DFT results

Calculations on C5HBrClN3S (space group P21/c) with r2SCAN+rVV10 shifted to the HSE06 gap yield an onset of direct absorption at 1 per μm of 2.85 eV, a calculated onset above band gap of 0.02 eV, an onset of direct absorption at 10 per μm of 2.98 eV, a direct absorption at 589 nm of 0.00 per μm and an efficiency of an ideal solar cell 0.5 μm thick by direct absorption of 6.4 %.

With optB86b-vdW, we obtain for an ultrathin sheet of YbOBr (space group P4/nmm) (number of layers: 1) a cleavage energy of 0.3 J/m2.

With r2SCAN+rVV10 shifted to the HSE06 gap, we obtain for AuAgRbBr6 (space group P1) a refractive index at long wavelengths of 2.38, an electronic permittivity of 5.64, a refractive index at 589 nm of 2.36, a birefringence at long wavelengths of 0.866, a birefringence at 589 nm of 0.951 and an onset of direct absorption at 1 per μm of 1.37 eV.

With GGA-PBEsol, we obtain for CoNb2 (space group P-3m1) (-1% (0001) biaxial strain) a magnetic moment of 0.3 μB/atom.

Calculations on Rh6ScSi4 (space group P-6m2) with r2SCAN meta-GGA yield an elastic constant (C11) of 344 GPa, an elastic constant (C12) of 147 GPa, an elastic constant (C13) of 183 GPa, an elastic constant (C33) of 309 GPa and an elastic constant (C44) of 108 GPa.

Calculations on a Bi2S3(100)/LaOF(100) junction with r2SCAN+rVV10 with HSE06 band edges yield a valence offset (film less substrate) of 1.00 eV and a conduction offset (film less substrate) of -3.77 eV.

Calculations on CdAu3 (space group I4/mmm) with r2SCAN meta-GGA yield an elastic constant (C11) of 151 GPa, an elastic constant (C12) of 119 GPa, an elastic constant (C13) of 122 GPa, an elastic constant (C33) of 155 GPa, an elastic constant (C44) of 37.9 GPa and an elastic constant (C66) of 26.8 GPa.

With r2SCAN meta-GGA, we obtain for Al2GaAg4 (space group P3m1) (remark: metallic, and in good metals electrons carry most of the heat) a bulk over shear modulus of 3.23, a longitudinal sound speed of 4.21 km/s, a transverse sound speed of 1.97 km/s, a mean sound speed of 2.22 km/s, a Debye temperature of 259 K and a minimum lattice thermal conductivity of 0.69 W/(m K).

Calculations on glassy Si-Sr-La-O-N (cation ratio Si:Sr:La = 71:19:10, N/(N+O) = 0.63) with r2SCAN+rVV10 (remark: a learned potential made the glass; this method failed its lab check; its conductivities tend to be low) yield a Allen-Feldman thermal conductivity at 300 K of 0.809 W/(m K) and a thermal diffusivity at 300 K of 0.416 mm²/s.

Calculations on P-43m Cu3TaTe4(100) on Pm-3m ScF3(110), fit 2 with r2SCAN+rVV10 with HSE06 band edges yield a valence offset (film less substrate) of 6.51 eV and a conduction offset (film less substrate) of -0.647 eV.

With SevenNet-0 (machine-learned potential), we obtain for Co2WHf3Ge3 (space group Amm2) (remark: doubtful: it relaxed to a cell whose proportions differ from the given one's by over 8%) a bulk modulus of 173 GPa.

Calculations on Mg_Na in Sn2Na3ClF6 (space group R-3c) (Wyckoff position 6b at (0, 0, 0)) with r2SCAN with HSE06 band edges yield a zero phonon line (hole capture at charge 0) of 3.03 eV, a relaxation energy (hole capture at charge 0) of 1.26 eV, a mean phonon energy (hole capture at charge 0) of 33 meV, a classical barrier to nonradiative capture (hole capture at charge 0) of 0.62 eV, an emission peak if radiative (hole capture at charge 0) of 1.76 eV and an emission width at 300 K (hole capture at charge 0) of 0.64 eV.

With r2SCAN+rVV10, we obtain for Ba5Bi4 (space group Cmce) a formation energy of -1.2 eV/atom.

Calculations on Eu on Sn's site in Be2SnSiAs4 (space group I-4) (in the growth that favours it most) with r2SCAN with HSE06 band edges yield a formation energy with Fermi level in mid gap of 2.57 eV.

Calculations on YBiOSe2 (space group P4/nmm) with r2SCAN+rVV10 yield a calculated band gap of 0.9 eV.

Calculations on Be5Se2Te3 (space group I-4m2) with r2SCAN meta-GGA yield a static dielectric constant of 8.

With r2SCAN meta-GGA, we obtain for AlCa2GeP (space group P21/m) (for T = 300 K) a lattice thermal conductivity within one 100 nm grain (a) of 1.3 W/(m K), a lattice thermal conductivity within one 100 nm grain (b) of 2.3 W/(m K) and a lattice thermal conductivity within one 100 nm grain (c) of 1.2 W/(m K).

Calculations on TaZr3Te8 (space group R-3m) with r2SCAN+rVV10 yield an interband ε2 (0.5 eV) of 8.7, an interband ε2 (0.75 eV) of 7.9, an interband ε2 (1 eV) of 18, an interband ε2 (1.25 eV) of 18, an interband ε2 (1.5 eV) of 11 and an interband ε2 (2 eV) of 4.7.

Calculations on TiSc2O5 (space group Cmc21) with r2SCAN meta-GGA yield a largest longitudinal e of 0.13 C/m², a largest longitudinal d of 0.8 pC/N, a largest shear d of 2.3 pC/N, a size of hydrostatic d of 0.2 pC/N, a largest longitudinal g of 5.5 mV m/N and a largest thickness coupling k2 of 0.0 %.

Calculations on PbBaGeS4 (space group P21/m) with r2SCAN+rVV10 yield a field gradient Vzz (Ba) of 4.16 ×10²¹ V/m², a field gradient's asymmetry (Ba) of 0.74, a quadrupole coupling size (Ba) of 23.8 MHz, a highest NQR line (Ba) of 12.9 MHz, a field gradient Vzz (Pb) of 18.5 ×10²¹ V/m² and a field gradient's asymmetry (Pb) of 0.22.

Calculations on hexagonal Mn5Si3 (space group P63/mcm) with r2SCAN meta-GGA yield a permittivity at 633 nm (ε1) of 1.5 and a permittivity at 633 nm (ε2) of 21.

Calculations on ordered Rb0.5Na0.5H (space group Amm2) with GGA-PBEsol yield a mean electronic relative permittivity of 3.166 and a long-wavelength refractive index (mean over directions) of 1.779.

With r2SCAN meta-GGA, we obtain for Na5CmO4 (space group Immm) a volume of 15 Å³/atom.

Experimentally, unstrained AlSb (F-43m) has a highest zone-centre phonon of 319 cm⁻¹ (infrared reststrahlen reflectivity). Calculations on AlSb (space group P63/mmc) (+2% biaxial strain in the (0001) plane) with GGA-PBEsol (remark: without LO-TO splitting) yield a highest zone-center phonon of 304 cm-1.

Calculations on NbNd3O7 (space group Pnma) (for T = 300 K) with r2SCAN meta-GGA yield a median free path (heat carriers) of 13 nm, a median speed (heat carriers) of 2.5 km/s and a median lifetime (heat carriers) of 5.6 ps.

Calculations on PrAgAl3 (space group I4mm) with TM (remark: doubtful: the cell isn't fully relaxed) yield a formation energy of -0.4 eV/atom.

In experiments on Sm2O3 (C2/m), the formation enthalpy is -1823 kJ/mol (powder, 298.15 K, assessed combustion and solution calorimetry). With vdW-DF2, we obtain for monoclinic Sm2O3 a formation energy of -3.7 eV/atom.

With r2SCAN+rVV10, we obtain for BiAg2CsCl6 (space group R3) a hole mass (in the ab plane) of 1.9 m_e and a hole mass (along c) of 1.2 m_e.

With r2SCAN+rVV10 with HSE06 band edges, we obtain for H_i in Sb2Te3 (space group C2/m) (in the growth regime where the defect forms most readily) (remark: further charges may be stable) a formation energy with Fermi level in mid gap of 1.33 eV.

Calculations on Sn3PtRh2La3 (space group P-62m) with GGA-PBEsol (remark: without LO-TO splitting) yield a highest zone-center phonon of 175 cm-1.

With HSE06 hybrid DFT, we obtain for SnCdBeSiP4 (space group I-4) (remark: doubtful: it includes the strain energy of another functional's geometry) an energy of mixing from BeCdSn2P4 and BeCdSi2P4 in the I-4 structure of 31.34 meV/atom.

With GGA-PBEsol, we obtain for K2PdO2 (space group Cmc21) a volume of 16 Å³/atom.